DFT results

formula & symmetry & system & theory & remark & result & experiment \\
\hline
zirconium orthosilicate & I4$_1$/amd, no. 141 & substitutional fluorine on the oxygen site neighboring substitutional lanthanum on the zirconium site (F$_{O}$–La$_{Zr}$) & hybrid DFT (HSE06) & shallow levels aren't counted & q$_{max}$ (most positive stable charge) 1 e & - \\
amorphous GeO2 & - & C on Ge's site & hybrid DFT (HSE06) & this method failed its lab check; a learned potential made the glass & standard deviation of the (+1/0) charge transition level above the VBM across sites 0.35 eV & - \\
MgV$_4$Se$_8$ & C2/m, no. 12 & - & DFT (r2SCAN) & - & net magnetization 0.46 Bohr magnetons per atom & - \\
K$_2$NaIrH$_6$ & Fm$\bar{3}$m, no. 225 & - & DFT (LDA) & - & average electron effective mass 0.46 m_0 & - \\
MgCd$_7$Te$_8$ & F$\bar{4}$3m, no. 216 & cadmium antisite on the tellurium site (Cd$_{Te}$), Wyck. 16e, frac. coords [0.62, 0.62, 0.62] & hybrid DFT (HSE06) & - & transition level ε(2+/+) measured from the VBM 1.14 eV; transition level ε(2+/+) measured down from the CBM 0.62 eV; transition level ε(+/0) measured from the VBM 1.21 eV; transition level ε(+/0) measured down from the CBM 0.55 eV; transition level ε(0/−) measured from the VBM 1.73 eV; transition level ε(0/−) measured down from the CBM 0.03 eV & - \\
BaFeAl$_4$ & Pmma, no. 51 & - & DFT (r2SCAN) & - & largest local spin moment inside an integration sphere 1.90 Bohr magnetons & - \\
Pb3Sn2S4Se & I4mm & - & PET-OMat-S (machine-learned potential) & - & volume 27.1 Å³/atom & - \\
CoRu$_3$Sn$_8$ & P422, no. 89 & - & HSEsol & - & computed band gap 0.00 eV & - \\
Pb6WO6(BO3)2 & Cmcm & - & G0W0@r2SCAN (with r2SCAN's spin-orbit coupling added) & - & computed lowest direct energy gap at the G0W0 level including spin–orbit interaction 3.74 eV; lowest direct bandgap relative to the fundamental bandgap (one-shot GW with spin-orbit interaction) 0.04 eV & - \\
Ba$_3$NF$_3$ & P2$_1$/m, no. 11 & substitutional carbon on the nitrogen site (C$_{N}$), Δμ from equilibrium with the host's decomposition products & r2SCAN with HSE06 band edges & - & defect formation energy ΔH$_D$,q (q = +1, E$_F$ = E$_V$) 3.36 eV; defect formation energy ΔH$_D$,q (q = 0, E$_F$ = E$_V$) 4.32 eV; defect formation energy ΔH$_D$,q (q = -1, E$_F$ = E$_V$) 6.00 eV & - \\
Ni$_7$IrPt$_4$ & P$\bar{3}$m1, no. 164 & - & DFT (r2SCAN) & - & electronic density of states N(E$_F$) with SO coupling 0.78 per eV per atom; binding energy per atom relative to free atoms (SOC included) 4.94 eV/atom & - \\
RbK(N₃)₂ & I422, no. 97 & - & r2SCAN shifted to the HSE06 gap & - & index of refraction at 589 nm for light polarized perpendicular to the c-axis 1.89; index of refraction along c at a wavelength of 589 nm 1.46 & - \\
CaCuScTe$_2$Se & Cmcm, no. 63 & - & r2SCAN+SOC & The undoped crystal's own electrons and holes change the coefficient by 10 μV/K or more up to 10¹⁸ per cm³ at 600 K and up to 10¹⁹ at 900 K, and the second set's often at heavier doping and lower temperature too. Those values hang on the gap, and on giving electrons and holes the same relaxation time. r2SCAN usually makes a gap too narrow. HSE06 gives these bands a gap of 0.84 eV & Seebeck coefficient S$_a$ of the undoped material at 300 K 157 μV K⁻¹; Seebeck coefficient S$_a$ of the undoped material at 600 K 25 μV K⁻¹; Seebeck coefficient S$_a$ of the undoped material at 900 K -18 μV K⁻¹; undoped b-axis Seebeck coefficient at 300 K 127 μV K⁻¹; undoped b-axis Seebeck coefficient at 600 K 119 μV K⁻¹; undoped b-axis Seebeck coefficient at 900 K 138 μV K⁻¹ & - \\
C$_4$HF$_3$N$_2$O & P2$_1$/c, no. 14 & - & r2SCAN+rVV10 & - & hole effective mass along the b axis 7.5 m_0; valence-band hole effective mass at an angle of 3° to c 26 m_0 & - \\
NaAg$_3$Cl$_4$ & I$\bar{4}$2m, no. 121 & - & r2SCAN+SOC & - & valence-band spin splitting Δ$_v$ 0.00 meV; spin splitting of the conduction band 0.00 meV & - \\
Sc$_3$MoMn$_8$ & P1, no. 1 & - & DFT (r2SCAN) & - & d ln μ/d ln V of the magnetic moment μ 1.14; bulk modulus B 71.8 GPa & - \\
CuCdSi$_3$As$_5$ & P1, no. 1 & - & r2SCAN+rVV10 & - & volume 21.6 Å³/atom & - \\
Ba$_2$Zn$_2$Bi$_3$ & Cmcm, no. 63 & - & r2SCAN+rVV10 & - & CIELAB lightness L* 76; a* value 1; CIELAB b* 1; C* value in CIELAB color space 1 & - \\
beta-trilithium phosphate & Pmn2$_1$, no. 31 & - & hybrid DFT (HSE06) & - & computed minimum vertical gap between the valence and conduction bands 8.13 eV & Li3PO4 (Pnma): optical gap = 8.37 eV (single crystal, 78 K, optical absorption edge at K = 100 cm-1) \\
Cs$_2$Li$_3$I$_5$ & C2/m, no. 12 & (001) surface plane, terminated by a half layer of I, with I and Li beneath & r2SCAN+rVV10 & - & computed E$_g$(surface) 4.04 eV & - \\
KIn$_2$PTe$_2$ & P$\bar{4}$m2, no. 115 & - & r2SCAN+rVV10 & - & volume 32.1 Å³/atom & - \\
CsIn(HPO4)2 & P-1 & - & DFT (r2SCAN) & without LO-TO splitting & maximum zone-center phonon frequency (no LO-TO splitting) 3253 cm^-1 & - \\
HfFeRuAl & F$\bar{4}$3m, no. 216 & - & DFT (r2SCAN) & - & ħω_p 1.45 eV; root-mean-square Fermi velocity 2.53 ×10⁵ m/s; figure of merit ρ$_{0λ}$ 76.4 ×10⁻¹⁶ Ω m² & - \\
SrRhSi & P213 & - & DFT (r2SCAN) & - & bulk modulus B$_0$ 81 GPa & - \\